DFT results

Calculations on rutile SnO2 in P42/mnm with DFT-PBEsol yield a minimum optical phonon frequency ω_min at the Γ point (imaginary modes negative) of 103.1 cm^-1, an average κL at 300 K of 37.74 W/mK, a lattice thermal conductivity perpendicular to the c axis at 300 K of 31.85 W/mK, a c-axis lattice thermal conductivity at 300 K of 49.52 W/mK and an isotopically pure lattice thermal conductivity κ_pure at 300 K, averaged over x, y and z of 39.77 W/mK. When SnO2 (P42/mnm) is measured, the thermal conductivity is 0.295 W/(cm K), or 29.5 W/(m K) (ceramic, 314.6 K, 98 wt% SnO2, bulk density 6.62 g/cm3), the thermal conductivity is 55 W/(m K) (rutile, in the basal plane) and the thermal conductivity is 51.4 W/(m K) (tetragonal, single crystal, along c, 298 K, laser flash). Calculations on Mn2MoBr7 in P2/c with r2SCAN+U+rVV10 yield a highest magnetic moment on any atom of 4.55 Bohr magnetons, a net magnetization of 0.00 T and an energy of the lowest non-ferromagnetic order relative to the ferromagnetic state of -33 meV per magnetic atom. Calculations on a (001) slab of rock-salt MgSe (film thickness 10.9 Å) with revPBE yield a surface electron affinity of 3.23 eV. With DD-r2SCANH with spin-orbit coupling, we obtain for Cd(SCN)2 in C2/m a DD-r2SCANH minimum direct gap minus fundamental gap of 0.21 eV. Calculations on RuMo3N4 in P-6m2 with RPBE yield an electronic density of states near the Fermi level (within about 0.2 eV) of 0.530 states/eV per atom. With HSE06+D3, we obtain for SbBr3 in P63/mmc a cell volume per atom of 35.9 Å³/atom. As measured, SbBr3 (P212121) has a volume of 34.39 Å³/atom (diffraction). With DFT (r2SCAN), we obtain for Na4Si5N8 in C2 a formation energy per atom of -1.05 eV per atom. With r2SCAN+rVV10, we obtain for GaTeI in Pnnm a magnetic moment per atom of 0.00 μB per atom. With GLLB-SC, we obtain for delafossite ScCuO2 in R-3m (P = 7.5 GPa) a calculated band gap of 4.53 eV. As measured, ScCuO2 (3-layer polytype, R-3m) at ambient pressure has an optical gap of 3.88 eV (powder, UV-vis absorption spectra). Calculations on α-AuSe with r2SCAN+rVV10 yield a mass per unit volume of 9.75 g/cm3, a formation energy with respect to competing phases of -54 meV atom⁻¹, an E_coh of 3.34 eV per atom and a DOS at EF of 0.10 per eV per atom. With DFT (r2SCAN), we obtain for MgMnNi2Sb2 in I-42d a highest magnetic moment on any atom of 3.93 Bohr magnetons, a net magnetization of 0.42 T, a magnitude of the spin polarisation of the Fermi-level density of states of 20 % and an energy of the lowest non-ferromagnetic order relative to the ferromagnetic state of 47 meV per magnetic atom. With hybrid DFT (HSE06), we obtain for Rb2MnCl6 in Fm-3m a calculated band gap of 2.12 eV. Calculations on AgF2 in I4/mcm with DFT (r2SCAN) yield an electronic contribution to the dielectric constant from r2SCAN of 5.48. Calculations on Ba3Sb2O3 in R-3 with hybrid DFT (HSE06) yield a calculated band gap of 1.33 eV. With hybrid DFT (HSE06), we obtain for AgReO4 in I-42m a calculated band gap of 3.25 eV. Calculations on W4Si8N16Se3 in Pc with r2SCAN+rVV10 yield a cell volume per atom of 13.7 Å³/atom. Calculations on CaCoNi2 in R-3m with DFT (r2SCAN) yield a cell volume per atom of 14.6 Å³/atom. Calculations on LiAgMgS2 in P3m1 with DFT (r2SCAN) yield a cell volume per atom of 18.6 Å³/atom. With hybrid DFT (HSE06), we obtain for KZnSb in P-6m2 a calculated band gap of 1.24 eV. Calculations on HgF2 in Fm-3m with hybrid DFT (HSE06) yield a calculated band gap of 2.89 eV. Calculations on SrZn2N2 in P-3m1 with DFT (r2SCAN) yield a mass per unit volume of 6.10 g/cm3, a formation energy with respect to competing phases of -5 meV atom⁻¹ and an E_coh of 3.29 eV per atom. With PBE+D3(BJ), we obtain for C in Fd-3m (+1% biaxial strain in the (001) plane) a calculated lowest direct band-gap energy E_dir of 5.375 eV. Experiment gives unstrained C (diamond, Fd-3m) a smallest direct gap of 7.3 eV (Γ25'v to Γ15c). With hybrid DFT (HSE06), we obtain for BaZn2Sb2 in P-3m1 a calculated smallest direct gap of 0.28 eV. With r2SCAN+rVV10, we obtain for NaH2AsO4 in P21/c a mass per unit volume of 3.97 g/cm3, a formation energy with respect to competing phases of 80 meV atom⁻¹ and an E_coh of 3.91 eV per atom.